First-principles data

We ran LDA on AgAuN4Te2 (space group P-1) and found that its hole effective mass (harmonic mean over directions) is 1.779 m₀.
When VMn₂Tl₃Se₆ (space group C2/m) is calculated with r2SCAN, the atomic volume is 23.8 Å³/atom.
We ran r2SCAN on PtPdLa₂ (space group Amm2) (in the unit cell of La₂PdCu) and found that its electrical resistivity at 300 K is 21.1 uOhm cm.
When NiZr₂HfSi₄ (space group Pm) (ε_biax = -2.25% in the (010) plane, all other strains zero) is calculated with MACE-MPA-0 (machine-learned potential), the energy relative to the unstrained structure is 17.14 meV atom⁻¹ and the mean biaxial stress (tension positive) is -7.996 GPa.
We ran r2SCAN on the RhY₄Se₃ (221) surface (space group Cmcm) and found that its work function φ is 3.08 eV.
When substitutional Zr on the Sc site (Zr_Sc) in 2H-copper scandium oxide is calculated with r²SCAN with HSE06 band edges, the (1+/1-) thermodynamic transition level above the valence band edge is 2.48 eV and the (1+/1-) thermodynamic transition level below the conduction band edge is 1.19 eV.
We ran HSE06 on a N monovacancy (V_N) in γ-germanium(IV) nitride (space group Fd3̄m) and found that its (0/1-) thermodynamic transition level above the valence band edge is 3.00 eV and its (0/1-) thermodynamic transition level below the conduction band edge is 0.44 eV.
We ran r²SCAN+U+rVV10 on FeSb₂O₃CF₁₁ (space group P1) and found that its incompressibility is 16 GPa.
When Sr12As6N (space group R-3) is calculated with r²SCAN+rVV10, the dNN(Sr–N) is 2.65 angstrom and the dNN(Sr–As) is 3.05 angstrom.
When orthorhombic strontium hafnate (space group Pnma) is calculated with HSE06, the theoretical bandgap energy is 5.86 eV. As measured, SrHfO3 (Pnma) has a band gap of 6.1 eV (film, spectroscopic ellipsometry).
When Cd2MnI5Cl (space group Cm) (-3% uniaxial strain along [100]) is calculated with r2SCAN, the magnetic moment is 0.56 μB/atom.
We ran r²SCAN with HSE06's shift on amorphous Se₈₅Si₁₅ (remark: a learned potential made the glass) and found that its refractive index n at λ = 1550 nm is 2.357.
We ran r2SCAN on Ga₂Ti (space group Cmmm) (+2.4% uniaxial deformation along [010], cell otherwise fixed) and found that its ⟨dNN⟩ is 2.676 angstrom, its shortest Ti–X distance (X in the first shell) is 2.692 angstrom and its maximum distance from Ti to its first-shell neighbors is 3.123 angstrom.
When substitutional Ga on the Ti site (Ga_Ti) in amorphous O₀.₆Sr₀.₂Ti₀.₂ is calculated with HSE06 (remark: this method failed its lab check; a learned potential made the glass; the carrier often lies away from the defect), the σ[ε(-1/-2)] over sites, level referenced to the VBM is 0.12 eV and the σ[ε(-2/-3)] over sites, level referenced to the VBM is 0.36 eV.
We ran r2SCAN on RbPt(PO4)2 (space group P-3) and found that its Pt spin moment magnitude (with SOC) is 0.15 μB and its total spin mag. moment incl. SO coupling is 0.64 μB per formula unit.
When ordered AuBr₀.₂₅Cl₀.₇₅ (space group Cmm2) is calculated with r²SCAN+rVV10, the atomic volume is 25.0 Å³/atom.
We ran r²SCAN+rVV10 on PuCu₂Rb₂Se₄ (space group C2/m) and found that its energy above hull (E_hull) is 0.0 meV atom⁻¹, its cohesive energy per atom is 3.91 eV per atom, its crystal density is 6.14 g/cm^3 and its E_form (SOC) is -1.196 eV per atom.
We ran r2SCAN on Zn13In (space group Fm-3c) and found that its bare conduction-electron plasma energy Ep is 3.91 eV, its energy of the lowest plasmon mode is 11.82 eV, its plasmonic quality factor −ε1/ε2 at 633 nm is 0.69, its solar absorptance of an opaque sample is 24 %, its T_vis of a 10 nm film is 7 % and its average interband dielectric loss factor ε″ over the 800–2500 nm band is 80.
We ran PET-MAD-S 1.6+D3(BJ) (machine-learned potential) on Al₂MgSe₄ (space group P4̄2m) and found that its G_VRH is 23.97 GPa, its Young's modulus (Voigt–Reuss–Hill average) is 61.19 GPa, its elastic modulus C11 is 68.42 GPa, its elastic modulus C12 is 46.92 GPa, its elastic modulus C13 is 30.39 GPa and its elastic modulus C33 is 62.54 GPa.
When InCl3 (space group C2/m) is calculated with r2SCAN, the magnetic moment is 0.00 μB/atom.
When holes in ScAgBa₂O₄ (space group P4/mmm) is calculated with r²SCAN + SOC, the peak τ-scaled power factor σS²/τ at room temperature is 20 ×10¹⁰ W/(m K² s), the peak τ-scaled power factor σS²/τ at 600 K is 41 ×10¹⁰ W/(m K² s) and the peak τ-scaled power factor σS²/τ at 900 K is 52 ×10¹⁰ W/(m K² s).
When Cd₃Au (space group Pm3̄m) is calculated with r2SCAN, the theoretical bandgap energy is 0.00 eV.
We ran r²SCAN+rVV10 on Sc₂Mg₂Se₅ (space group P1̄) and found that its atomic volume is 22.5 Å³/atom.
When Au₂AgCuZr₂Mg₂ (space group P4̄m2) is calculated with r2SCAN (remark: metallic, and in good metals electrons carry most of the heat), the bulk/shear modulus ratio is 2.96, the speed of sound (longitudinal) is 4.30 km s⁻¹, the transverse speed of sound is 2.08 km s⁻¹, the Debye-averaged speed of sound is 2.33 km s⁻¹, the Debye characteristic temperature is 265 K and the κL,min is 0.68 W/m-K.
When Cu₃Ca₂Si₅ (space group Ibam) is calculated with r2SCAN, the formation energy from the elements is -0.35 eV per atom.
We ran strained cells' levels (r²SCAN, without spin-orbit coupling) on Hg₂MgS₃ (space group Imm2) and found that its hole deformation potential is 1.4 eV.
When FePtO4 (space group Cmmm) is calculated with r²SCAN+U, the principal EFG component Vzz at the Fe site is -2.59 ×10²¹ V/m² and the Fe-site field-gradient asymmetry parameter is 0.44.
We ran r2SCAN on PdSbO4 (space group I41md) and found that its magnetic moment is 0.17 μB/atom.
We ran r2SCAN on Pd₅CrAs (space group P4/mmm) and found that its principal EFG component Vzz at the Cr site is -0.58 ×10²¹ V/m², its Cr-site field-gradient asymmetry parameter is 0.00, its magnitude of the Cr quadrupole coupling constant is 2.12 MHz, its highest-frequency Cr NQR line is 1.06 MHz, its principal EFG component Vzz at the As site is 1.75 ×10²¹ V/m² and its As-site field-gradient asymmetry parameter is 0.00.
When AlCu₁₄Mn (space group P4/mmm) is calculated with SevenNet-l3i5 (machine-learned potential), the lowest Γ-point phonon frequency excluding acoustic modes (imaginary reported as negative) is 91.63 cm^-1.
We ran r²SCAN+U on BaCo₃P₄O₁₄ (space group P2₁/c) (temp. 600 K) and found that its cutoff frequency for 50% of the phonon heat transport in 100 nm grains is 56 cm^-1 and its cutoff frequency for 90% of the phonon heat transport in 100 nm grains is 263 cm^-1.
When Mg on C's site next to S on C's site in C (space group Fd-3m) is calculated with r2SCAN, the (2+/1+) thermodynamic transition level above the valence band edge is -0.23 eV, the (1+/0) thermodynamic transition level above the valence band edge is 0.73 eV and the (0/2-) thermodynamic transition level above the valence band edge is 4.63 eV.